Calculated properties

* MgS [Pm-3n]: HSE06 calculated E<sub>gap</sub> 4.09 eV
* C26H18I2N2Pd [P-1]: r2SCAN+rVV10 calculated E<sub>gap</sub> 1.81 eV
* NiCdRbCsF<sub>6</sub> [No. 216]: HSE06 (remark: not the ground state; doubtful: two programs disagree under PBEsol) calculated E<sub>gap</sub> 5.48 eV
* Ca7Si16O39 [P-3]: an optimally tuned hybrid calculated E<sub>gap</sub> 9.11 eV
* AuCaGe [No. 194]: vdW-DF-cx calculated E<sub>gap</sub> 0.00 eV
* SnCa<sub>5</sub>S<sub>6</sub> [No. 12]: HSE06 calculated E<sub>gap</sub> 2.68 eV
* Fe<sub>3</sub>Sr<sub>2</sub>O<sub>5</sub> [No. 65], at the lattice parameters of Sr<sub>2</sub>Cu<sub>3</sub>O<sub>5</sub>: r2SCAN+rVV10 calculated E<sub>gap</sub> 0.00 eV
* C<sub>12</sub>H<sub>6</sub>N<sub>2</sub>O<sub>2</sub>S<sub>2</sub> [No. 14]: rSCAN calculated E<sub>gap</sub> 1.13 eV
* Nb<sub>2</sub>ZrZnO<sub>8</sub> [No. 3]: r2SCAN+rVV10 calculated E<sub>gap</sub> 3.75 eV
* C<sub>12</sub>H<sub>14</sub>Br<sub>2</sub>I<sub>4</sub>N<sub>2</sub>Pb [No. 14]: r2SCAN+rVV10 calculated E<sub>gap</sub> 2.52 eV
* NaO [No. 71], (010) surface, 12.1 Å slab: r2SCAN calculated E<sub>gap</sub> 1.90 eV
* Zn<sub>3</sub>CdTeSe<sub>3</sub> [No. 6]: PBEsol calculated E<sub>gap</sub> 0.73 eV
* BiNi<sub>2</sub>Sc<sub>2</sub>Sb [No. 6]: r2SCAN calculated E<sub>gap</sub> 0.30 eV
* NiSrO<sub>3</sub> [No. 186]: HSE06 calculated E<sub>gap</sub> 3.06 eV
* hexagonal Y<sub>2</sub>O<sub>2</sub>S: HSE06 calculated E<sub>gap</sub> 4.12 eV; vs expt.: band gap = 4.8 eV
* Cd<sub>3</sub>GeS<sub>3</sub>Te [No. 38], (001) plane strained biaxially by -4.5%: LDA calculated E<sub>gap</sub> 0.62 eV
* ordered ZnSe<sub>0.25</sub>S<sub>0.75</sub> [No. 121]: r2SCAN calculated E<sub>gap</sub> 2.45 eV
* YbCaAt<sub>4</sub> [No. 10]: r2SCAN+rVV10 calculated E<sub>gap</sub> 0.82 eV
* Ag<sub>2</sub>Y<sub>2</sub>Te<sub>3</sub>Se [No. 8]: HSE06 calculated E<sub>gap</sub> 1.30 eV
* Sn<sub>4</sub>InSr<sub>2</sub> [No. 11]: HSE06 calculated E<sub>gap</sub> 0.00 eV
* Pt<sub>5</sub>La<sub>2</sub>B [No. 107]: r2SCAN calculated E<sub>gap</sub> 0.00 eV
* SnIn<sub>2</sub>PbO<sub>6</sub> [No. 148], under 3 GPa: r2SCANh calculated E<sub>gap</sub> 3.02 eV
* ScMg<sub>2</sub>CuO<sub>4</sub> [No. 164]: HSE06 calculated E<sub>gap</sub> 3.70 eV
* Co<sub>2</sub>RhFe<sub>3</sub> [No. 123], (110) surface, 6.0 Å slab: r2SCAN calculated E<sub>gap</sub> 0.00 eV
* CoP<sub>2</sub> [No. 14], r2SCAN-optimized structure: LC-ωPBE calculated E<sub>gap</sub> 4.86 eV; vs expt.: band gap = 0.34 eV (powder, temperature dependence of resistivity)
* AlGa<sub>2</sub>Sb<sub>3</sub> [No. 119]: GW (G0W0 from r2SCAN) calculated E<sub>gap</sub> 1.22 eV
* C24H32Cl4N8O2Pt [P-1]: HSE06 calculated E<sub>gap</sub> 2.86 eV
* HgMgLi<sub>2</sub>I<sub>6</sub> [No. 146]: HSE06 calculated E<sub>gap</sub> 2.73 eV
* Ir<sub>2</sub>MnTa [No. 47]: r2SCAN (remark: not the ground state) calculated E<sub>gap</sub> 0.00 eV
* ordered In<sub>0.6</sub>Al<sub>0.4</sub>P [No. 119]: LDA calculated E<sub>gap</sub> 1.19 eV; vs expt.: In0.6Al0.4P (alloy, P63mc): band gap = 2.23 eV (nanostructure, 300 K, photoluminescence)
* AlCdMg<sub>6</sub> [No. 123], at the lattice parameters of Mg<sub>6</sub>InAl: TPSS calculated E<sub>gap</sub> 0.00 eV
* TiSi<sub>2</sub>C<sub>3</sub> [No. 156]: GW (G0W0 from HSE06) calculated E<sub>gap</sub> 2.09 eV